{"formula": "La6RuAu5", "sg": "Immm", "xc": "DFT-r2SCAN", "real part of the dielectric constant at a wavelength of 633 nm": -3.4, "ε2 at 633 nm": 23}
{"formula": "RbRh5S8", "sg": "C2/m", "xc": "DFT-r2SCAN", "elastic modulus c44 [GPa]": 41.9, "elastic modulus c55 [GPa]": 24.8, "elastic modulus c66 [GPa]": 40.6, "elastic modulus c15 [GPa]": 9.9, "elastic modulus c25 [GPa]": 8.0, "elastic modulus c35 [GPa]": 20.0}
{"formula": "Ga5As3Se3", "sg": "Pmm2", "case": "300 K", "xc": "r2SCAN+rVV10", "lattice component of thermal conductivity (κl) [W m-1 K-1]": 9.9, "isotopically pure lattice thermal conductivity [W m-1 K-1]": 10, "polycrystalline lattice thermal conductivity (100 nm grain size) [W m-1 K-1]": 5.4, "phononic thermal diffusivity [mm²/s]": 6.0, "constant-volume heat capacity [MJ/(m³ K)]": 1.64, "heat-capacity-weighted anharmonic linewidth-to-frequency ratio in percent": 0.72}
{"formula": "Sc4GeTe2Se", "sg": "P2/m", "xc": "DFT-r2SCAN", "Drude plasma energy ħΩ_p [eV]": 3.25, "root-mean-square Fermi velocity [×10⁵ m/s]": 4.51, "λ × ρ0 [×10⁻¹⁶ Ω m²]": 22.1, "lowest Drude plasma frequency [eV]": 2.46, "largest principal plasma frequency [eV]": 3.70, "best-axis ρλ [×10⁻¹⁶ Ω m²]": 17.7}
{"formula": "La3Ni4", "sg": "Immm", "xc": "DFT-r2SCAN", "real part of the dielectric constant at a wavelength of 633 nm": -4.4, "ε2 at 633 nm": 26}
{"formula": "Ta3W4Mo", "sg": "Pmm2", "xc": "EAM (force field)", "lowest q = 0 optical phonon frequency ν_opt (minus sign if imaginary) [cm-1]": 94.95}
{"formula": "monazite-type calcium selenate", "sg": "P2_1/c", "xc": "DFT-r2SCAN", "mean on-site interatomic force constant (IFC) for Ca [N/m]": 91, "mean on-site interatomic force constant (IFC) for Se [N/m]": 966, "mean on-site interatomic force constant (IFC) for O [N/m]": 269}
{"formula": "IrIn3", "sg": "P4_2/mnm", "xc": "DFT-r2SCAN", "elastic modulus c11 [GPa]": 177, "elastic modulus c12 [GPa]": 68.5, "elastic modulus c13 [GPa]": 65.8, "elastic modulus c33 [GPa]": 125, "elastic modulus c44 [GPa]": 57.6, "elastic modulus c66 [GPa]": 61.3}
{"formula": "KNaNdTaO5", "sg": "P4/nmm", "xc": "r2SCAN shifted to the HSE06 gap", "n⊥c (λ = 589 nm)": 1.86, "refractive index n in the crystallographic c direction at λ = 589 nm": 1.85}
{"formula": "BiCrCl6", "sg": "C2", "case": "up-up-down magnetic order", "xc": "DFT (LDA)", "largest on-site spin moment [μ_B]": 2.729, "E − E(FM start) [meV per Cr atom]": -2.501}
{"formula": "UCr2Al20", "sg": "Fd-3m", "case": "(110) face, terminated by CrAl over 2 Al", "xc": "DFT-r2SCAN", "WF [eV]": 4.2}
{"formula": "HfRhIn5", "sg": "P4/mmm", "xc": "MACE-MPA-0 (machine-learned potential)", "heat of formation [eV atom⁻¹]": -0.2}
{"formula": "CsK2Na3Br6", "sg": "C2/m", "xc": "r2SCAN+rVV10", "average Bader volume per Cs atom [Å3]": 37.0, "average Bader volume per K atom [Å3]": 22.2, "average Bader volume per Na atom [Å3]": 10.1, "average Bader volume per Br atom [Å3]": 45.2}
{"formula": "MnP2S6", "sg": "C2", "xc": "r2SCAN+rVV10", "phonon contribution to the Helmholtz free energy (T = 50 K) [meV/atom]": 52, "phonon contribution to the Helmholtz free energy (T = 100 K) [meV/atom]": 49, "phonon contribution to the Helmholtz free energy (T = 200 K) [meV/atom]": 37, "phonon contribution to the Helmholtz free energy (T = 298 K) [meV/atom]": 16, "phonon contribution to the Helmholtz free energy (T = 600 K) [meV/atom]": -88, "phonon contribution to the Helmholtz free energy (T = 1000 K) [meV/atom]": -283}
{"formula": "KZnSb", "sg": "P6_3/mmc", "xc": "r2SCAN+rVV10", "zz component of the K electric-field-gradient tensor in its principal axis system [×10²¹ V/m²]": -0.63, "EFG asymmetry parameter η at the K site": 0.00, "K quadrupolar coupling magnitude [MHz]": 0.914, "highest K NQR frequency [MHz]": 0.457, "zz component of the Zn electric-field-gradient tensor in its principal axis system [×10²¹ V/m²]": 11.2, "EFG asymmetry parameter η at the Zn site": 0.00}
{"formula": "InxGa1−xP (x = 0.25)–GaAs1−xPx (x = 0.375) heterointerface on GaAs(001)", "xc": "HSE06 + spin-orbit coupling", "conduction band offset of GaAs0.625P0.375 with respect to In0.25Ga0.75P [eV]": -0.049, "valence band offset of In0.25Ga0.75P with respect to GaAs0.625P0.375 [eV]": -0.264, "calculated band gap of In0.25Ga0.75P [eV]": 1.919, "calculated band gap of GaAs0.625P0.375 [eV]": 1.605}
{"formula": "Ni2CuMg3", "sg": "P-3m1", "xc": "DFT-PBEsol", "DOS near EF (about ±0.2 eV) [states/eV per atom]": 0.480, "Voigt–Reuss–Hill shear modulus [GPa]": 35.78, "aggregate Young's modulus Y (VRH) [GPa]": 94.81, "C11 [GPa]": 168.3, "C12 [GPa]": 63.07, "C13 [GPa]": 40.22}
{"formula": "CaFe2O4-type BaLa2O4", "case": "O-site N, Wyckoff 4c, x = 0.29, y = 0.25, z = 0.82", "xc": "DFT-HSE06", "triple donor level (2+/3+) above Ev [eV]": 1.32, "triple donor level (2+/3+) below Ec [eV]": 3.22, "acceptor level (1-/0) above Ev [eV]": 2.15, "acceptor level (1-/0) below Ec [eV]": 2.40}
{"formula": "SiS2 (silicon disulfide)", "sg": "P2_1/c", "xc": "r2SCAN+rVV10", "cell volume per atom [Å³/atom]": 23, "experiment": "SiS2 (I-42d): volume 21.34 Å³/atom (diffraction)"}
{"formula": "amorphous Sb27Ge23Te26Se24", "xc": "r2SCAN with HSE06's shift", "remark": "a learned potential made the glass; this method failed a lab check: Tauc gap, between like materials", "calculated Tauc bandgap Eg [eV]": 0.691}
{"formula": "AgBiTeSe", "sg": "P6_3mc", "xc": "r2SCAN shifted to the HSE06 gap + spin-orbit coupling", "n⊥c (λ = 589 nm)": 3.86, "refractive index n in the crystallographic c direction at λ = 589 nm": 4.76}
{"formula": "TiVMoRh", "sg": "P4mm", "xc": "DFT-r2SCAN", "Drude plasma energy ħΩ_p [eV]": 2.80, "root-mean-square Fermi velocity [×10⁵ m/s]": 3.31, "λ × ρ0 [×10⁻¹⁶ Ω m²]": 22.9, "lowest Drude plasma frequency [eV]": 2.44, "largest principal plasma frequency [eV]": 2.96, "best-axis ρλ [×10⁻¹⁶ Ω m²]": 20.7}
{"formula": "hexagonal CuScO2(11-20) on top of tetragonal ThOS(001)", "xc": "r2SCAN+rVV10", "work of separation [J m⁻²]": 0.766, "shortest nearest-neighbor distance across the interface [Å]": 2.49, "interface dipole (ID) [eV]": -1.28}
{"formula": "La6IrBr10", "sg": "P-1", "xc": "r2SCAN+rVV10", "average Bader volume per La atom [Å3]": 23.8, "average Bader volume per Ir atom [Å3]": 38.3, "average Bader volume per Br atom [Å3]": 40.9}
{"formula": "NaCa2PuS4", "sg": "P2/m", "xc": "DFT-r2SCAN", "heat of formation [eV atom⁻¹]": -2.2}
{"formula": "rutile germanium dioxide", "sg": "P4_2/mnm", "case": "Ge-site As", "xc": "PBE0", "transition level (1-/1+) above Ev [eV]": 4.00}
{"formula": "Sc6Mg5Sb", "sg": "Cmmm", "case": "121Sb Mössbauer spectrum", "xc": "DFT-r2SCAN", "Sb isomer shift δ (vs. InSb) [mm/s]": 1.37, "e²qQ for Sb [mm/s]": 0.82, "zz component of the Sb electric-field-gradient tensor in its principal axis system [×10²¹ V/m²]": -1.87, "EFG asymmetry parameter η at the Sb site": 0.92}
{"formula": "(TiO2)0.942(Nb2O5)0.058 glass", "xc": "r2SCAN+rVV10", "remark": "a learned potential made the glass; this method failed its lab check; its conductivities tend to be low", "thermal conductivity (Allen-Feldman, 100 K) [W m-1 K-1]": 0.519, "thermal conductivity (Allen-Feldman, 150 K) [W m-1 K-1]": 0.755, "thermal conductivity (Allen-Feldman, 200 K) [W m-1 K-1]": 0.926, "thermal conductivity (Allen-Feldman, 250 K) [W m-1 K-1]": 1.05, "thermal conductivity (Allen-Feldman, 400 K) [W m-1 K-1]": 1.25, "thermal conductivity (Allen-Feldman, 500 K) [W m-1 K-1]": 1.32}
{"formula": "AgAl2O4", "sg": "Pnnm", "xc": "DFT-r2SCAN", "magnetization M [μB/atom]": 0.0}
{"formula": "TiPt4Au4", "sg": "Cm", "xc": "EAM (force field)", "K0 [GPa]": 189}
{"formula": "BaSr2FeO5", "sg": "Immm", "case": "(001) face, terminated by Sr over O", "xc": "DFT-r2SCAN", "half the trace of the surface stress tensor (tensile positive) [N/m]": 0.2}
{"formula": "Si2Ge3C", "sg": "Imm2", "case": "+1% biaxial strain in the (001) plane", "xc": "MACE-MPA-0 (machine-learned potential)", "lowest q = 0 optical phonon frequency ν_opt (minus sign if imaginary) [cm-1]": 100.0}